DFT results

We ran r2SCAN, harmonic, at constant volume on Pt2InSb (P-6m2, hexagonal) and found that its constant-volume heat capacity at 298 K (r2SCAN, harmonic approximation) is 96.8 J/(mol K).

We ran PBEsol, harmonic, at constant volume on BaPt (P63/mmc, hexagonal) and found that its harmonic Cv(298 K) from PBEsol is 49.2 J/(mol K).

We ran PET-OMAD-S (machine-learned potential) on NbV2B6 (R-3m, rhombohedral) and found that its direction-averaged CLTE at 300 K is 5.734 10⁻⁶/K, its Gruneisen gamma at 300 K is 1.349, its heat capacity at constant pressure (300 K) is 142.38 J/(mol K) and its entropy S at T = 298.15 K is 109.26 J/(mol K).

We ran DFT-PBEsol on Hf2Ge (I4/mcm) and found that its entropy S at T = 298.15 K is 107.10 J/(mol K).

Experimentally, ZnSe (F-43m) at ambient pressure has a Grüneisen parameter of 0.75 (high-temperature value, thermal expansion), a heat capacity of 48.4 J/(mol K) (Kodak Irtran 4) and a standard entropy of 16.8 cal/(mol K) (298 K). Experimentally, ZnSe (sphalerite, F-43m) at ambient pressure has a linear thermal expansion coefficient of 7.2 10⁻⁶/K. When cubic zinc monoselenide (ZnSe) (P = 1 GPa) is calculated with DFT-PBEsol, the direction-averaged CLTE at 300 K is 6.116 10⁻⁶/K, the Gruneisen gamma at 300 K is 0.727, the heat capacity at constant pressure (300 K) is 47.36 J/(mol K) and the entropy S at T = 298.15 K is 71.94 J/(mol K).

In experiments on Gd2O3 (Ia-3), the standard entropy is 150.6 J/(mol K) (298.15 K, low-temperature calorimetry). When A-gadolinium(III) oxide (Gd2O3) is calculated with a learned potential, harmonic, on a structure that the potential relaxed and DFT didn't, the upper-to-lower edge frequency ratio of the lowest phonon band gap (machine-learning potential, 1 if no gap) is 1, the vibrational zero-point energy calculated with a machine learning force field is 53.5 meV/atom and the vibrational entropy at 298 K by a learned potential is 120.5 J/(mol K).

When OsB2 (Pmmn) is measured, the Sommerfeld coefficient is 1.95 mJ/(mol K²) (below 10 K, by heat capacity, on a single crystal). We ran PBEsol with the coupling to phonons on osmium diboride (OsB2) (P63/mmc, hexagonal) and found that its γ is 3.77 mJ/(mol K²).

We ran r2SCAN, harmonic on LaPdSb (F-43m) (element: Pd) and found that its ω_upper/ω_lower of the lowest phonon gap (r2SCAN, 1 if none) is 1, its zero-point energy EZP from r2SCAN phonons is 19.3 meV/atom, its S_vib(298 K, r2SCAN) is 132.0 J/(mol K), its centroid of the Pd-projected phonon DOS calculated with r2SCAN is 82 cm⁻¹, its ⟨F⟩_Pd (r²SCAN) is 47 N/m and its r2SCAN rms vibrational amplitude of Pd per Cartesian direction at 0 K is 0.0462 Å.

When DyPd2Sn (P63/mmc) is calculated with PBEsol, quasi-harmonic to first order, at constant pressure, with the electrons' part, if any, the heat capacity at constant pressure at 300 K by PBEsol is 100.4 J/(mol K).

We ran harmonic phonons (r2SCAN+U, with PBEsol+U's Born charges) on LiNi2FeO4 (I4/mmm) and found that its ω_upper/ω_lower of the lowest-lying phonon gap (r2SCAN+U, 1 if none) is 1, its E_ZPE (r²SCAN+U) is 63.9 meV/atom, its S_vib (298 K, r2SCAN+U) is 139.2 J/(mol K) and its phonon heat capacity at 298 K in the harmonic approximation (r2SCAN+U) is 156.8 J/(mol K).

We ran a learned potential, harmonic, at constant volume, on a structure that the potential relaxed and DFT didn't on NaSiBO4 (P63) and found that its lattice specific heat Cv at 298 K (harmonic phonons, ML potential) is 103.6 J/(mol K).

When L21 ZrNi2In is calculated with DFT-PBEsol, the wavenumber of the lowest-lying optical phonon at the Brillouin zone centre (negative if imaginary) is 106.6 cm⁻¹, the direction-averaged CLTE at 300 K is 11.84 10⁻⁶/K, the Gruneisen gamma at 300 K is 2.080, the heat capacity at constant pressure (300 K) is 99.80 J/(mol K) and the entropy S at T = 298.15 K is 146.68 J/(mol K).

We ran a learned potential, harmonic, at constant volume, on a structure that the potential relaxed and DFT didn't on K2Cu9Se8 (C2/m, monoclinic) (element: K) and found that its lattice specific heat Cv at 298 K (harmonic phonons, ML potential) is 454 J/(mol K).

As measured, CsBr (CsCl structure, Pm-3m) has a Grüneisen parameter of 1.93 (298 K, thermal expansion data) and a heat capacity of 51.8 J/(mol K) (300 K). As measured, CsBr (Pm-3m) has a linear thermal expansion coefficient of 47 10⁻⁶/K (300 K) and a standard entropy of 113.5 J/(mol K) (298 K). We ran DFT (LDA) on rock-salt caesium bromide (CsBr) and found that its direction-averaged CLTE at 300 K is 27.72 10⁻⁶/K, its Gruneisen gamma at 300 K is 1.467, its heat capacity at constant pressure (300 K) is 51.24 J/(mol K) and its entropy S at T = 298.15 K is 112.08 J/(mol K).

As measured, NaF (Fm-3m) has a standard entropy of 51.21 J/(mol K) (298 K) and a heat capacity of 47 J/(mol K) (288 to 326 K, mean over the temperature range). When rock-salt sodium fluoride (NaF) is calculated with PBEsol, harmonic, the upper bound over lower bound of the lowest phononic bandgap from DFT-PBEsol (taken as 1 without a gap) is 1, the PBEsol zero-point energy is 40.6 meV/atom, the PBEsol vibrational entropy S_vib at 298 K is 52.0 J/(mol K) and the harmonic Cv(298 K) from PBEsol is 45.2 J/(mol K).

When La4Rh3 (I-43d, cubic) is calculated with PBEsol, quasi-harmonic to first order, at constant pressure, with the electrons' part, if any, the heat capacity at constant pressure at 300 K by PBEsol is 177.1 J/(mol K).